DFT results

## Bi2Te3 [Pnma]
r2SCAN+rVV10 shifted to the HSE06 gap results
refractive index in the long-wavelength limit: 4.64
ε_inf: 21.5
n at 589 nm: 5.80
long-wavelength birefringence: 0.848
birefringence value (Δn) at λ = 589 nm: 0.516
direct absorption edge (α = 1 μm⁻¹): 1.08 eV
experimental value: Bi2Te3 (R-3m): refractive index 9.2, electronic permittivity 85 (single crystal, in the basal plane, infrared optics)

## Co3Mn(PO4)4 [Pm]
r2SCAN+U shifted to the HSE06 gap results
refractive index in the long-wavelength limit: 1.99
ε_inf: 3.97
n at 589 nm: 2.16
long-wavelength birefringence: 0.189
birefringence value (Δn) at λ = 589 nm: 0.225
direct absorption edge (α = 1 μm⁻¹): 2.34 eV

## ScInSnI6 [P312]
r2SCAN+rVV10 shifted to the HSE06 gap results
refractive index in the long-wavelength limit: 2.40
ε_inf: 5.77
n at 589 nm: 2.69
long-wavelength birefringence: 0.085
birefringence value (Δn) at λ = 589 nm: 0.169
direct absorption edge (α = 1 μm⁻¹): 2.53 eV

## Cs2ZnGe2O6 [C222_1]
r2SCAN shifted to the HSE06 gap results
refractive index in the long-wavelength limit: 1.71
ε_inf: 2.94
n at 589 nm: 1.74
long-wavelength birefringence: 0.025
birefringence value (Δn) at λ = 589 nm: 0.026
Abbe number: 47

## Cs2NpPuSe4 [P2/m]
r2SCAN+rVV10 shifted to the HSE06 gap results
refractive index in the long-wavelength limit: 2.39
ε_inf: 5.72
n at 589 nm: 2.42
long-wavelength birefringence: 0.302
birefringence value (Δn) at λ = 589 nm: 0.471
direct absorption edge (α = 1 μm⁻¹): 1.65 eV

## Fr2RbLaF6 [Fm-3m]
r2SCAN shifted to the HSE06 gap results
refractive index in the long-wavelength limit: 1.50
ε_inf: 2.25
n at 589 nm: 1.51
Abbe number: 79
direct absorption edge (α = 1 μm⁻¹): 8.00 eV
theoretical excess of the optical onset over the energy gap: 0.59 eV

## RbCeHgSe3 [Cmcm]
r2SCAN+rVV10 shifted to the HSE06 gap results
refractive index in the long-wavelength limit: 2.25
ε_inf: 5.07
n at 589 nm: 2.35
long-wavelength birefringence: 0.132
birefringence value (Δn) at λ = 589 nm: 0.153
direct absorption edge (α = 1 μm⁻¹): 2.91 eV

## Li3AgO3 [P42/mnm]
r2SCAN shifted to the HSE06 gap results
refractive index in the long-wavelength limit: 2.19
ε_inf: 4.80
n at 589 nm: 2.38
long-wavelength birefringence: 0.656
birefringence value (Δn) at λ = 589 nm: 0.845
Abbe number: 7.3